Computed values

Within r2SCAN, BaLaAgSi3 in Fmmm is found to have a worst-axis ρ_0λ of 44.3 ×10⁻¹⁶ Ω m².
Within r2SCAN+DMFT at 600 K with a fixed double counting, tetragonal Co7Y6CaC7 in P42/mmc, #131 (double counting: fixed, bands: r2scan, kelvin: 600) is found to have a minimum of the magnetic-ion character at the VBM and at the CBM (DMFT, 0 if gapless or if the gap is set by a wide band) of 0.00 %.
monoclinic BGSe in Pc, #7 was studied in revPBE, where its length of lattice vector a equals 7.849 angstrom, its b lattice parameter equals 6.779 angstrom, its lattice parameter c equals 15.329 angstrom and its β angle equals 120.74 °. In the lab, it shows a = 7.625, b = 6.511, c = 14.702 Å (X-ray diffraction, on the paper's own axes).
tetragonal Au3AgMg4Sr2 in P-4m2, #115 was studied in r2SCAN, where its imaginary part of the interband dielectric function at 0.5 eV equals 95, its imaginary part of the interband dielectric function at 0.75 eV equals 57, its imaginary part of the interband dielectric function at 1 eV equals 44, its imaginary part of the interband dielectric function at 1.25 eV equals 25, its imaginary part of the interband dielectric function at 1.5 eV equals 15 and its imaginary part of the interband dielectric function at 2 eV equals 9.7.
Within r2SCAN, PdCu2Ga3 in Pmc21 is found to have an imaginary part of the interband dielectric function at 3 eV of 14 and an imaginary part of the interband dielectric function at 5 eV of 7.8.
Within r2SCAN, triclinic SnHfBaTe5 in P1, #1 is found to have a volume of 36.9 A^3/atom.
tetragonal ordered MgHf0.5Zr4.5 in P4/mmm, #123 was studied in r2SCAN, where its plasma energy ħω_p equals 2.70 eV, its root mean square (RMS) electron velocity on the Fermi surface equals 2.37 ×10⁵ m/s, its resistivity–mean free path product (ρλ) equals 17.5 ×10⁻¹⁶ Ω m², its ħω_p,min equals 2.13 eV, its Drude plasma energy (maximum over directions) equals 2.95 eV and its electrical resistivity times electron mean free path (ρ·λ) for transport along the best axis equals 14.4 ×10⁻¹⁶ Ω m².
monoclinic indium sulfide in C2/m, #12 ((001) biaxial strain, ε = +1%) was studied in r2SCAN, where its lowest zone-centre optic mode frequency (negative when imaginary) equals 35.77 cm-1, its average high-frequency dielectric constant equals 7.061 and its orientationally averaged refractive index in the long-wavelength limit equals 2.657. Experimentally, In2S3 (γ, P-3m1) has a refractive index of 2.84 (300 K, Sb-doped). Experimentally, unstrained In2S3 (I41/amd) has an electronic permittivity of 6.5.
Within r2SCAN with HSE06 band edges, the silicon vacancy (V(Si)) in monoclinic MgNa2Si5O12 in P2/c, #13 (Wyckoff position 2f (0.5, 0.85, 0.25)) is found to have a (3-/4-) level relative to the valence band maximum of 4.78 eV and a (3-/4-) level's depth below the conduction band minimum of 2.23 eV.
Within r2SCAN, Sc6RuRh5 in Cmmm is found to have an imaginary part of the interband dielectric function at 0.5 eV of 100, an imaginary part of the interband dielectric function at 0.75 eV of 60, an imaginary part of the interband dielectric function at 1 eV of 47, an imaginary part of the interband dielectric function at 1.25 eV of 29, an imaginary part of the interband dielectric function at 1.5 eV of 19 and an imaginary part of the interband dielectric function at 2 eV of 10.
Within r2SCAN+rVV10, trigonal ordered MoTe1.5S0.5 in P3m1, #156 is found to have a zz component of the S electric-field-gradient tensor in its principal axis system of -5.09 ×10²¹ V/m², an EFG asymmetry parameter η at the S site of 0.00, a size of the S NMR quadrupolar coupling C_Q of 8.55 MHz and a highest S NQR frequency of 4.27 MHz.
orthorhombic CsN2H5S2O6 in P212121, #19 was studied in r2SCAN+rVV10 shifted to the HSE06 gap, where its direct absorption onset at α = 1 μm⁻¹ equals 8.40 eV, its calculated energy difference ΔE (absorption onset minus band gap) equals 1.31 eV, its direct absorption onset at α = 10 μm⁻¹ equals 9.18 eV, its direct absorption coefficient at 589 nm equals 0.00 per μm and its limiting efficiency of a 0.5-micrometre-thick solar cell based on the direct absorption spectrum equals 0.0 %.
Within r2SCAN+rVV10 with HSE06 band edges, monoclinic ZnV2O6(001) contacted by cubic NiAl(110) (remark: this method failed a lab check: a barrier's change between two metals on one substrate) is found to have a φ_Bn of 0.55 eV and a φ_Bp of 3.03 eV.
tetragonal Zn3Pd4Sr2Ge in P-4m2, #115 was studied in r2SCAN, where its zz component of the Sr electric-field-gradient tensor in its principal axis system equals 0.63 ×10²¹ V/m², its EFG asymmetry parameter η at the Sr site equals 0.35, its size of the Sr NMR quadrupolar coupling C_Q equals 4.64 MHz, its highest Sr NQR frequency equals 0.766 MHz, its zz component of the Ge electric-field-gradient tensor in its principal axis system equals -1.95 ×10²¹ V/m² and its EFG asymmetry parameter η at the Ge site equals 0.00.
triclinic Bi2S6O21 in P-1, #2 was studied in r2SCAN, where its hole effective mass m_h* at 4° to the [10−1] axis equals 29 mₑ.
trigonal Cd2Pd2MgBa in P-3m1, #164 was studied in PET-OMAD-S (machine-learned potential), where its elastic constant C44 equals 11.92 GPa and its Poisson's ratio (Voigt–Reuss–Hill average) equals 0.430.
Within r2SCAN, VAu6Zn in P4/mmm is found to have an average QTAIM charge of V of 1.22 e, an average QTAIM charge of Au of -0.32 e and an average QTAIM charge of Zn of 0.69 e.
a c-BN(110)/tetragonal BaO2(110) junction, fit 3 was studied in r2SCAN+rVV10, where its W_sep equals 0.942 J m-2, its minimum distance across the interface d_min equals 1.53 angstrom and its interface dipole equals 3.29 eV.
Within r2SCAN shifted to the HSE06 gap with spin–orbit coupling, orthorhombic ytterbium(II) chloride in Pbca, #61 is found to have a direct absorption onset at α = 1 μm⁻¹ of 3.22 eV, a calculated energy difference ΔE (absorption onset minus band gap) of 0.22 eV, a direct absorption onset at α = 10 μm⁻¹ of 3.42 eV, a direct absorption coefficient at 589 nm of 0.00 per μm and a limiting efficiency of a 0.5-micrometre-thick solar cell based on the direct absorption spectrum of 2.8 %.
The neutral molybdenum vacancy (V(Mo)) in monoclinic MoCaB3 in P21/m, #11 (Mo-rich chemical potentials) was studied in r2SCAN, where its formation energy without structural relaxation equals 4.48 eV and its change in total magnetization equals 0.0 μB.
tetragonal Ra2PoF2 in I4/mmm, #139 was studied in r2SCAN+rVV10, where its nearest-neighbour Ra–F distance equals 2.73 angstrom and its nearest-neighbour Ra–Po distance equals 3.83 angstrom.
tetragonal GaZnPt2Sr in I-4m2, #119 was studied in r2SCAN, where its unscreened Drude plasma frequency ħω_p equals 5.59 eV, its minimum Drude plasma frequency over polarization directions equals 5.18 eV, its lowest plasmon energy equals 12.72 eV, its negative of the ratio of the real to the imaginary part of the permittivity at 633 nm equals 0.43, its solar-weighted absorptance of an optically thick sample equals 37 % and its luminous transmittance of a 10 nm thick film equals 36 %.
Within GW (G0W0 from r2SCAN), tetragonal MgCu2SiS4 in I-42m, #121 is found to have a quasiparticle renormalization factor Z at the VBM of 0.72 and a Z_CBM of 0.80.
Within r2SCAN, Nb2GaSb3 in P-4m2 is found to have a barycentre of the filled part of the Sb 5s band referenced to the Fermi energy of -10.07 eV, a Sb 5p orbital occupancy per atom of 3.3 and a barycentre of the filled part of the Sb 5p band referenced to the Fermi energy of -3.77 eV.